crystal; space group; case; functional; remark; result; experimental value
tetragonal BeCdS₂; I4̄2d; -; HSEsol; -; "theoretical least direct gap 3.54 eV; density 4.16 g/cm³; energy above competing phases 36 meV/atom"; -
hexagonal Ir₂Ti₃Ge₃; P6̄2m; -; r²SCAN; -; "log moment slope with log volume 3.56; hydrostatic bulk modulus 162 GPa"; -
CaIr2Al9; P6/mmm; -; r²SCAN; -; theoretical band gap with spin-orbit coupling 0.00 eV; -
orthorhombic InScYN₃; Imm2; -; DFT-LDA; doubtful: it includes the strain energy of another functional's geometry; energy of formation -1.4 eV/atom; -
hexagonal PtCoFe; P6₃/mmc; -; r²SCAN; -; "states at the Fermi level per eV per atom of its element (Fe 3d) 0.15; states at the Fermi level per eV per atom of its element (Co 3d) 0.24; states at the Fermi level per eV per atom of its element (Pt 5d) 0.13"; -
trigonal MgCeRbCl₆; P3̄1c; -; r2SCAN+U; -; "energy above hull 36 meV/atom; density 2.60 g/cm³"; -
orthorhombic Fe₇Ge₄; Cmcm; -; r²SCAN; -; "mean Bader basin volume (Fe) 11.2 Å³; mean Bader basin volume (Ge) 15.8 Å³"; -
NiVF6; P-1; -; r2SCAN+U; -; "Neel temperature 19 K; mean field temperature 41 K; Curie Weiss temperature -23 K; magnon bandwidth 23 meV; fastest magnon speed 5.5 km/s; slowest magnon speed 0.37 km/s"; -
monoclinic Sc₅CoSe₅ (010); C2/m; -; r²SCAN; -; adsorption energy of whole NH3 in r2SCAN -1.06 eV; -
Gd3Lu5O12; P1; -; r²SCAN; -; "energy above hull 9 meV/atom; cohesive energy 7.19 eV/atom; density 8.76 g/cm³"; -
orthorhombic HfO₂; Pca2₁; molybdenum atom occupying a hafnium lattice site (Mo_Hf); r2SCAN with HSE06 band edges; -; emission width at 300 K (electron capture at charge +1) 0.66 eV; -
P4₂/mnm TaO₂ (100) deposited on Fd3̄m Fe₃O₄ (111); -; -; r2SCAN+rVV10; -; "work of separation 1.73 J/m²; shortest distance across 1.87 Å; contact potential -0.919 eV"; -
monoclinic BiCm₃O₃; C2/m; -; r2SCAN shifted to the HSE06 gap; -; "refractive index at long wavelengths 3.43; electronic permittivity 11.8; refractive index at 589 nm 3.68; birefringence at long wavelengths 1.029; birefringence at 589 nm 0.962"; -
monoclinic Cu₅NiIr; Cm; -; PET-OMat-S (machine-learned potential); without LO-TO splitting; top optical phonon 248 cm-1; -
tetragonal Co₂Ru₁₀Mo₃Ta; I4/mmm; at 5 GPa; GGA-PBEsol; -; density of states within about 0.4 eV of the Fermi level 0.962 states/eV per atom; -
Ba2CrO4; P21/m; -; r2SCAN+U; -; volume 17 Å³/atom; Ba2CrO4 (Pna21): volume = 16.76 Å³/atom (diffraction)